Calculated properties

compound, symmetry, system, observed, functional, remark, highest phonon wavenumber at q = 0 (without LO–TO splitting) [1/cm]
Rb₅InC₂O₆F₂, Pm, -, -, SevenNet-l3i5 (machine-learned potential), without LO-TO splitting, 1440
CaPtSi₃, I4mm, -, -, r²SCAN, without LO-TO splitting, 400
Ta10Ga6N, P-31m, -, -, r²SCAN, without LO-TO splitting, 484
CrTaO₄, I4₁md, -, -, r2SCAN+U, without LO-TO splitting, 858
Fe₂P₂O₇, P1̄, -, -, r2SCAN+U, has imaginary modes; without LO-TO splitting, 1115
BaFeIrO₆, P312, -, -, r2SCAN+U, without LO-TO splitting, 701
Ti₂CoAl, R3m, -, -, r²SCAN, doubtful; without LO-TO splitting, 308
4H hexagonal Ag, -, biaxially strained by +2% in the (0001) plane, -, HSE06, without LO-TO splitting, 152
T′-La₂CuO₄, -, biaxially strained by +3% in the (110) plane, "unstrained La2CuO4 (Cmce): highest zone-centre phonon = 684 cm⁻¹ (10 K, infrared reflectance with Kramers-Kronig analysis)", HSE06, without LO-TO splitting, 483
Mn₂MoS₂Se₄, P3m1, -, -, rVV10, without LO-TO splitting, 433
MgZr₃Zn₂NiAl₂, Amm2, -, -, PET-OMat-S (machine-learned potential), without LO-TO splitting, 332
MgTaN₂, R3̄m, -, -, PET-MAD-S 1.6 (machine-learned potential), without LO-TO splitting, 685
CuHf₂Bi₃, P4̄m2, -, -, PBEsol, without LO-TO splitting, 146
Sc2TiO5, Cmcm, -, -, r²SCAN, without LO-TO splitting, 780
La₂NiTiO₆, R3̄, -, -, r2SCAN+U, has imaginary modes; without LO-TO splitting, 729
Ni₁₂AlP₃, P4/mmm, -, -, SevenNet-0 (machine-learned potential), without LO-TO splitting, 284
BaAg2Sn2, I4/mmm, -, -, PBEsol, without LO-TO splitting, 157
LaClAt2, R3m, -, -, PET-MAD-S 1.6+D3(BJ) (machine-learned potential), without LO-TO splitting, 264
Cu3Si2, R-3m, +2.25% shear strain between [0001] and [1-100], -, r²SCAN, without LO-TO splitting, 343
LaCu2O4, C2/c, -, -, r²SCAN, without LO-TO splitting, 620
Ti4RuAg, P4/mmm, -, -, PBEsol, without LO-TO splitting, 333
TaZrMo₂P₄, Pmm2, -, -, HSE06, without LO-TO splitting, 438
CuNiF5, P-1, -, -, r2SCAN+U, has imaginary modes; without LO-TO splitting, 657
Sr₆Mg₂₃, Fm3̄m, -, -, r²SCAN, without LO-TO splitting, 271